Computed values

NiRh3 [P63/mmc] by PET-OMat-S (machine-learned potential) (remark: without LO-TO splitting) => highest optical phonon frequency at Γ 248 1/cm
BaNb2O6 [Pmma], -1.2% biaxial strain in the (001) plane by B3LYP => calculated electronic band gap 3.6 eV; vs experimental value: unstrained BaNb2O6 (C2221): band gap 3.84 eV (powder, diffuse reflectance)
ISbZn [C2/c] by HSE06+D3(BJ) => calculated largest Eg near the Fermi energy 1.179 eV, calculated HOMO-LUMO energy gap ΔEHL 1.179 eV
C4H2KN3O [P21/c] by r2SCAN+rVV10 => me* 8.90 m0
BaBrHS [P63mc] by WC => E_form -1.6 eV atom⁻¹
AmLi3P2 [P-3m1] by r2SCAN meta-GGA => DOS at the Fermi level (SOC included) 0.44 per eV per atom
YCuSb2 [P4/nmm] by r2SCAN, from the optical spectrum => free-carrier plasma energy 4.96 eV
AsBrCaZn [R-3m] by r2SCAN+rVV10 => E_form -1.4 eV atom⁻¹
W(110) on LiTaO3(10−10) (lithium niobate structure) by r2SCAN+rVV10 (remark: this method failed a lab check: a work of adhesion's change between two substrates) => interface separation energy 1.81 J/m², interfacial work of adhesion (bounded above by 2γ of the metal) 1.81 J/m², contact angle θ 122 deg
AsIn3S3 [Cm], conduction electrons by r2SCAN+SOC (remark: The undoped crystal's own electrons and holes change the coefficient by 10 μV/K or more up to 10¹⁸ per cm³ at 900 K, and the second set's often at heavier doping and lower temperature too. Those values hang on the gap, and on giving electrons and holes the same relaxation time. r2SCAN usually makes a gap too narrow. HSE06 gives these bands a gap of 1.25 eV) => (S²σ/τ)_max at T = 300 K 1.5 ×10¹⁰ W/(m K² s), (S²σ/τ)_max at T = 600 K 4.2 ×10¹⁰ W/(m K² s), (S²σ/τ)_max at T = 900 K 7.5 ×10¹⁰ W/(m K² s)
AgSe4Sn2 [I-4] by r2SCAN+rVV10 => position of the reflectivity dip 410 nm, reflectance at the dip 26 %
Cs4UBr7 [C2/m] by r2SCAN+U => absolute difference between majority- and minority-spin VBM energies 1.71 eV, energy separation between the spin-up and spin-down conduction band minima 0.60 eV